Calculated properties

| formula | symmetry | system | lab value | method | remark | result |
|---|---|---|---|---|---|---|
| tetragonal VAu4 | No. 87 | - | - | r²SCAN | - | rms atomic displacement of vanadium per Cartesian direction at 298 K 0.087 Å; rms atomic displacement of gold per Cartesian direction at 298 K 0.089 Å |
| Li-exchanged natrolite (Li2Al2Si3O10·2H2O) | - | - | - | r²SCAN | - | highest polar LO phonon frequency 3735 cm^-1 |
| monoclinic La2NiZn | No. 11 | - | - | r2SCAN+rVV10 | - | shear modulus 10 GPa; E 28 GPa |
| Tutton salt Rb2Mn(SeO4)2·6H2O | - | - | - | r2SCAN+U shifted to the HSE06 gap | - | refractive index at 589 nm nearly parallel to a* 1.55; nb(589 nm) 1.56; refractive index (589 nm, 5° from c) 1.56 |
| (001) monoclinic Mn2Au5 surface | No. 12 | top layer half a plane of Au, then Au, Mn, Au, Au and Mn | - | r²SCAN | - | work function Φ 4.83 eV |
| (010) monoclinic Ni3AgSn3 surface | No. 8 | 10.2 Å thick film | - | PBEsol | - | work function Φ 4.54 eV |
| (11-20) rhombohedral PdSnSe2 surface | No. 166 | 7.9 Å thick film | - | SCAN+rVV10 | - | density of electronic states g(E) within roughly 0.2 eV on either side of the Fermi level 0.576 states/eV per atom |
| monoclinic SbAs3Se6 | No. 11 | holes in the valence band | - | r2SCAN with spin–orbit coupling | The undoped crystal's own electrons and holes change the coefficient by 10 μV/K or more up to 10¹⁸ per cm³ at 600 K and up to 10¹⁹ at 900 K, and the second set's often at heavier doping and lower temperature too. Those values, of which some even have their sign reversed, hang on the gap, and on giving electrons and holes the same relaxation time. r2SCAN usually makes a gap too narrow. HSE06 gives these bands a gap of 0.91 eV | thermopower at 900 K for a doping level of 1e+18 cm⁻³ -148 μV K⁻¹; thermopower at 900 K for a doping level of 1e+19 cm⁻³ 284 μV K⁻¹; thermopower at 900 K for a doping level of 1e+20 cm⁻³ 280 μV K⁻¹; thermopower at 900 K for a doping level of 1e+21 cm⁻³ 112 μV K⁻¹ |
| FeAl3Si2 (001)/tetragonal GeO2 (110) | - | - | - | r2SCAN+rVV10 with HSE06 band edges | this method failed a lab check: a barrier's change between two metals on one substrate | n-type Schottky barrier -0.0293 eV; p-type Schottky barrier 3.78 eV |
| monoclinic Na3LaCe2S6 | No. 12 | - | - | r2SCAN+rVV10 | - | volume 24.7 Å³/atom |
| monoclinic Zn2WO4 | No. 15 | Zn self-interstitial, in the growth limit that most favours this defect | - | r2SCAN with HSE06 band edges | further charges may be stable | defect formation energy at mid-gap 1.57 eV |
| tetragonal MoCr2Ge | No. 131 | - | - | r²SCAN | - | L* value 79; color coordinate a* 0.00; colour coordinate b* 2; chroma C* 2 |
| Fe12NiPd3 | Pm-3m | - | - | revTPSS | - | density of electronic states g(E) within roughly 0.4 eV on either side of the Fermi level 0.933 states/eV per atom; spin polarisation of the electronic states near the Fermi level -66.49 %; largest atomic spin magnetic moment 2.895 Bohr magnetons |
| monoclinic Y5V2O12 | No. 12 | - | - | r2SCAN+U shifted to the HSE06 gap | - | nb(589 nm) 0.00; refractive index for 589 nm light polarised parallel to the c-axis 2.15; RI (589 nm, ⊥ bc plane) 2.39 |
| cubic MgYCu2 | No. 225 | - | - | PET-OMat-S (machine-learned potential) | - | ΔHf -0.20 eV atom⁻¹ |
| monoclinic WO2(TeO3) | No. 9 | - | - | r²SCAN | - | shear modulus 33.2 GPa; E 82.0 GPa; Poisson ratio 0.23; density 6.58 g/cm³; K 47.7 GPa; A^U 1.7 |
| monoclinic AgZnNi2F8 | No. 12 | - | - | r2SCAN+U shifted to the HSE06 gap | - | calculated absorption onset relative to the band gap 0.08 eV; α at 589 nm (direct transitions only) 0.00 per μm; ideal solar cell efficiency for a 0.5 μm thick absorber with direct absorption only 13.4 % |
| Sr2AgBiO6 | P21/c | - | - | r²SCAN | - | vibrational free energy F_vib at T = 50 K 54 meV/atom; vibrational free energy F_vib at T = 100 K 52 meV/atom; vibrational free energy F_vib at T = 200 K 39 meV/atom; vibrational free energy F_vib at T = 298 K 18 meV/atom; vibrational free energy F_vib at T = 600 K -85 meV/atom; vibrational free energy F_vib at T = 1000 K -278 meV/atom |
| Ti0.75Mn0.25B | No. 62 | disordered solid solution | - | r²SCAN | - | mixing enthalpy 25.1 meV/atom; regular-solution interaction parameter 0.268 eV per shared site; spin magnetisation per atom 0.20 μB per atom; density 4.99 g/cm³; relative volume of mixing ΔV_mix/V_Vegard 0.5 % |
| monoclinic V(BF4)2 | No. 12 | - | - | r2SCAN+U+rVV10 | - | E_hull 37 meV/atom; density 2.96 g/cm³ |
| rhombohedral CdPtF6 | No. 148 | - | volume = 13.82 Å³/atom (diffraction) | SevenNet-l3i5 (machine-learned potential) | - | volume 15.0 Å³/atom |
| monoclinic ordered Ba0.5Sr0.5SO3 | No. 15 | - | - | r²SCAN | - | mean Bader charge on barium atoms 1.70 e; mean Bader charge on strontium atoms 1.69 e; mean Bader charge on sulfur atoms 2.58 e; mean Bader charge on oxygen atoms -1.42 e |
| orthorhombic KBeCrTe3 | No. 63 | - | - | r2SCAN+rVV10 | - | degree of spin polarization of the current 86 % |
| rhombohedral Rb2MnU3O11 | No. 167 | temperature: 600 K | - | r2SCAN+U | - | phonon thermal conductivity along the a axis 1.4 W/m-K; lattice thermal conductivity along the b axis 1.4 W/m-K; lattice thermal conductivity along [001] 1.5 W/m-K |